Calculated properties

When CaGeO3 perovskite [Pnma] is calculated with r²SCAN shifted to the HSE06 gap, the long-wavelength refractive index is 1.95, the ion-clamped dielectric constant is 3.78, the refractive index n (λ = 589 nm) is 1.98, the Δn (long-wavelength limit) is 0.010, the birefringence at 589 nm is 0.011 and the Abbe coefficient is 38.
In experiments on CuB2O4 (I-42d), the refractive index is 1.75 (at 589 nm) and the size of the birefringence is 0.0031 (at 800 nm, 293 K, static birefringence at the 1.55 eV probe energy). When santarosaite (CuB2O4) is calculated with r²SCAN shifted to the HSE06 gap, the long-wavelength refractive index is 1.77, the ion-clamped dielectric constant is 3.12, the refractive index n (λ = 589 nm) is 1.80, the Δn (long-wavelength limit) is 0.041, the birefringence at 589 nm is 0.052 and the Abbe coefficient is 32.
When C4H3KN2O4 [C2/c, #15] is calculated with r²SCAN+rVV10 shifted to the HSE06 gap, the long-wavelength refractive index is 1.73, the ion-clamped dielectric constant is 3.00, the refractive index n (λ = 589 nm) is 1.78, the Δn (long-wavelength limit) is 0.409, the birefringence at 589 nm is 0.483 and the Abbe coefficient is 19.
When C14H10ClNO2 [Cc] is calculated with r²SCAN+rVV10 shifted to the HSE06 gap, the long-wavelength refractive index is 1.78, the ion-clamped dielectric constant is 3.15, the refractive index n (λ = 589 nm) is 1.82, the Δn (long-wavelength limit) is 0.252, the birefringence at 589 nm is 0.285 and the Abbe coefficient is 22.
We ran r²SCAN+U shifted to the HSE06 gap on BaCr2(P2O7)2 [P-1, #2] and found that its long-wavelength refractive index is 1.67, its ion-clamped dielectric constant is 2.79, its refractive index n (λ = 589 nm) is 1.69, its Δn (long-wavelength limit) is 0.032, its birefringence at 589 nm is 0.035 and its Abbe coefficient is 54.
When C6H9N3S [P-1, #2] is calculated with r²SCAN+rVV10 shifted to the HSE06 gap, the long-wavelength refractive index is 1.81, the ion-clamped dielectric constant is 3.29, the refractive index n (λ = 589 nm) is 1.87, the Δn (long-wavelength limit) is 0.370, the birefringence at 589 nm is 0.431 and the Abbe coefficient is 19.
We ran r²SCAN shifted to the HSE06 gap on GdBi2O4Cl [P4/mmm, #123] and found that its long-wavelength refractive index is 2.20, its ion-clamped dielectric constant is 4.84, its refractive index n (λ = 589 nm) is 2.27, its Δn (long-wavelength limit) is 0.089, its birefringence at 589 nm is 0.088 and its photon energy at which the direct absorption coefficient reaches 1 μm⁻¹ is 3.18 eV.
We ran r²SCAN shifted to the HSE06 gap on Tl2SeCl2F4 [I4/mmm, #139] and found that its long-wavelength refractive index is 2.03, its ion-clamped dielectric constant is 4.13, its refractive index n (λ = 589 nm) is 2.13, its Δn (long-wavelength limit) is 0.328, its birefringence at 589 nm is 0.469 and its Abbe coefficient is 12.
When LiTaF6 [Fm-3m, #225] is calculated with r²SCAN shifted to the HSE06 gap, the long-wavelength refractive index is 1.44, the ion-clamped dielectric constant is 2.09, the refractive index n (λ = 589 nm) is 1.45, the Abbe coefficient is 67, the photon energy at which the direct absorption coefficient reaches 1 μm⁻¹ is 8.53 eV and the calculated blueshift of the absorption onset from the bandgap is 0.05 eV.
We ran r²SCAN+rVV10 shifted to the HSE06 gap on Rb3NbPoSe3 [R3m, #160] and found that its long-wavelength refractive index is 2.25, its ion-clamped dielectric constant is 5.08, its refractive index n (λ = 589 nm) is 2.55, its Δn (long-wavelength limit) is 0.030, its birefringence at 589 nm is 0.106 and its photon energy at which the direct absorption coefficient reaches 1 μm⁻¹ is 2.44 eV.
When Bi25FeO39 [R3, #146] is calculated with r²SCAN+U shifted to the HSE06 gap, the long-wavelength refractive index is 2.36, the ion-clamped dielectric constant is 5.59, the refractive index n (λ = 589 nm) is 2.48, the Δn (long-wavelength limit) is 0.005, the birefringence at 589 nm is 0.007 and the Abbe coefficient is 16.
When Ca3ReH7 [P63/mmc, #194] is calculated with r²SCAN shifted to the HSE06 gap, the long-wavelength refractive index is 2.11, the ion-clamped dielectric constant is 4.44, the refractive index n (λ = 589 nm) is 2.23, the Δn (long-wavelength limit) is 0.001, the birefringence at 589 nm is 0.010 and the photon energy at which the direct absorption coefficient reaches 1 μm⁻¹ is 2.64 eV.